First-principles data

In experiments on BN (P63mc), the linear thermal expansion coefficient is 2.7 10⁻⁶/K (wurtzite, 296 K) and the heat capacity is 16.51 J/(mol K) (w-BN (wurtzite), 300 K). In experiments on BN (hexagonal, P63/mmc), the standard entropy is 14.8 J/(mol K) (298 K). According to DFT-PBEsol, wurtzite boron nitride (BN) has a mean linear thermal expansion coefficient at 300 K of 1.588 10⁻⁶/K, a mean Grüneisen parameter at 300 K of 0.798, a heat capacity at constant pressure at 300 K of 16.408 J/(mol K) and an entropy at 298.15 K of 6.774 J/(mol K).
Measurements on MgTe (phase not stated) find a standard entropy of 74.48 J/(mol K) (298.15 K). According to DFT-PBEsol, magnesium telluride (MgTe) (#216) has a mean linear thermal expansion coefficient at 300 K of 3.801 10⁻⁶/K, a mean Grüneisen parameter at 300 K of 0.357, a heat capacity at constant pressure at 300 K of 47.02 J/(mol K) and an entropy at 298.15 K of 77.62 J/(mol K).
In experiments on Ba (Im-3m), the linear thermal expansion coefficient is 19 10⁻⁶/K (bcc, 293 K), the Grüneisen parameter is 0.9 (298 K, approximate), the heat capacity is 28.07 J/(mol K) (bcc, 298 K) and the standard entropy is 62.5 J/(mol K) (298.15 K). At the DFT-PBEsol level, Ba (Im-3m) shows a mean linear thermal expansion coefficient at 300 K of 19.39 10⁻⁶/K, a mean Grüneisen parameter at 300 K of 0.718, a heat capacity at constant pressure at 300 K of 26.04 J/(mol K) and an entropy at 298.15 K of 62.59 J/(mol K).
At the DFT-PBEsol level, AuIn2 (Fm-3m) shows a mean linear thermal expansion coefficient at 300 K of 18.34 10⁻⁶/K, a mean Grüneisen parameter at 300 K of 2.146, a heat capacity at constant pressure at 300 K of 76.74 J/(mol K) and an entropy at 298.15 K of 140.22 J/(mol K).
According to PET-OMAD-S (machine-learned potential), Sc$_{7}$Ti (#187) has a mean linear thermal expansion coefficient at 300 K of 8.748 10⁻⁶/K, a mean Grüneisen parameter at 300 K of 0.786, a heat capacity at constant pressure at 300 K of 190.96 J/(mol K) and an entropy at 298.15 K of 267.76 J/(mol K).
At the DFT (r2SCAN) level, Pd$_{2}$RhAl$_{3}$ (#164) shows a mean linear thermal expansion coefficient at 300 K of 11.63 10⁻⁶/K, a mean Grüneisen parameter at 300 K of 2.329, a heat capacity at constant pressure at 300 K of 142.62 J/(mol K) and an entropy at 298.15 K of 186.72 J/(mol K).
Experiment gives LaP (Fm-3m) a heat capacity of 44.36 J/(mol K) (single crystal, 300 K, relaxation calorimetry). At the DFT (r2SCAN) level, rock-salt lanthanum monophosphide (LaP) (#225) shows a mean linear thermal expansion coefficient at 300 K of 9.298 10⁻⁶/K, a mean Grüneisen parameter at 300 K of 1.520, a heat capacity at constant pressure at 300 K of 47.66 J/(mol K) and an entropy at 298.15 K of 67.30 J/(mol K).
In experiments on BaMoO4 (I41/a), the linear thermal expansion coefficient is 8.53 10⁻⁶/K (powder, 298 to 1273 K, high-temperature X-ray diffraction), the heat capacity is 118.4 J/(mol K) (298.15 K, low-temperature calorimetry) and the standard entropy is 144.3 J/(mol K) (298 K). At the DFT-PBEsol level, scheelite-type barium molybdate(VI) (BaMoO4) shows a mean linear thermal expansion coefficient at 300 K of 12.29 10⁻⁶/K, a mean Grüneisen parameter at 300 K of 1.180, a heat capacity at constant pressure at 300 K of 118.20 J/(mol K) and an entropy at 298.15 K of 151.14 J/(mol K).